## glassy Ge44Sb20Se36 (at.%)
r2SCAN+rVV10 results
remark: a learned potential made the glass; its conductivities tend to be high
minimum thermal conductivity κ_min at 300 K from the Cahill model: 0.38 W/m·K
high-temperature minimum thermal conductivity (Cahill model): 0.38 W/m·K
longitudinal wave velocity: 2.97 km/s
S-wave velocity: 1.66 km/s

## CdZn3Te4 in P-43m, Zn 2p3/2 core electrons
HSE06 results
binding energy below the valence band edge: 1018.70 eV

## Sr2PdHfO6 in P21/c
r2SCAN results
K0: 173 GPa

## Y5PtBi2 in Pnma
r2SCAN+rVV10 results
magnetic moment on the platinum atom: 0.03 μB

## HfZnAl2 in I4/mmm
BEEF-vdW results
mean atomic volume: 17.5 Å³ per atom

## platinum tetrafluoride (PtF4) in P212121
r2SCAN results
⟨V_Bader⟩(Pt): 12.4 Å³
⟨V_Bader⟩(F): 12.5 Å³

## Sc3Ni4Ge4 in Immm
anisotropic Eliashberg theory in r2SCAN results
superconducting transition temperature from anisotropic Eliashberg theory in r2SCAN, including any correction for spin-orbit coupling: 0.0 K

## N2S3O in Cc, P = 4 GPa
HSE06+D3(BJ) results
remark: without LO-TO splitting
highest Γ-point phonon frequency: 1117 1/cm

## RhPt2Zn4 in I4/mmm
r2SCAN results
DOS at the Fermi level: 0.26 per eV per atom

## MgNbRuIr in F-43m
LDA results
enthalpy of formation: -0.42 eV/atom

## cubic lanthanum orthoferrite in Pm-3m
r2SCAN results
enthalpy of formation: -2.67 eV/atom
experiment: LaFeO3 (Pnma): formation enthalpy = -1374 kJ/mol (298 K)

## niobium dioxide (NbO2) in I41/a
HSE06 results
computed VBM–CBM gap: 1.28 eV
experiment: NbO2 (distorted rutile, body-centred tetragonal, I41/a): band gap = 0.85 eV (film, optical absorption)

## zirconium tungstate phosphate (Zr2WO4(PO4)2) in Pbcn, substitutional N on the O site, 8d site (0.07, 0.35, 0.87)
r2SCAN with HSE06 band edges results
number of unpaired electrons (q = +2): 1
number of unpaired electrons (q = 0): 1
number of unpaired electrons (q = -1): 0.00

## GeSi6C in P3m1, biaxial ε∥ = +1.5%, (0001) plane
WC results
D(E) averaged from about 0.2 eV below to about 0.2 eV above EF: 0.091 states/eV per atom

## C6H14N2Te10 in P-1
r2SCAN+D4 results
remark: doubtful
hole conductivity effective mass (directional harmonic mean): 1.195 m_0

## HfZr2In3 in Cmmm
r2SCAN results
electron occupation of the 5d subshell per hafnium atom: 3.0
occupied Hf 5d band center relative to the Fermi level: -1.74 eV
electron occupation of the 4d subshell per zirconium atom: 3.2
occupied Zr 4d band center relative to the Fermi level: -1.61 eV
electron occupation of the 5s subshell per indium atom: 1.0
occupied In 5s band center relative to the Fermi level: -6.24 eV